C38-type manganese aluminum germanide by a learned potential, Reuss's bound at 300 K, on a structure that the potential relaxed and DFT didn't => Reuss bulk modulus at room temperature from a machine-learning interatomic potential 106.5 GPa
MgScAlO4 [R3m, No. 160] by a learned potential, Reuss's bound at 300 K, on a structure that the potential relaxed and DFT didn't => Reuss bulk modulus at room temperature from a machine-learning interatomic potential 177.3 GPa [experiment: MgScAlO4 (rhombohedral YbFe2O4-type layered, R-3m): bulk modulus = 143 GPa (300 K, high-pressure synchrotron powder XRD)]